First-principles data

According to DFT (r2SCAN), silver ruthenium chloride (AgRuCl6) (R-3, no. 148) has a volume of 23.3 Å³ per atom.
When TlHg5Cl11 (C2/m) is measured, the volume is 27.67 Å³/atom (diffraction). According to r2SCAN+rVV10, thallium mercury chloride (TlHg5Cl11) (C2/m, no. 12) has a volume of 26.7 Å³ per atom.
At the hybrid DFT (HSE06) level, Hf2GeN4 (Pnma, no. 62) shows a volume of 12.5 Å³ per atom.
Experimentally, KMnCl3·2H2O (P-1) has a volume of 16.09 Å³/atom (diffraction). According to r2SCAN+U, KMnCl3·2H2O (P-1, no. 2) has a volume of 16.0 Å³ per atom.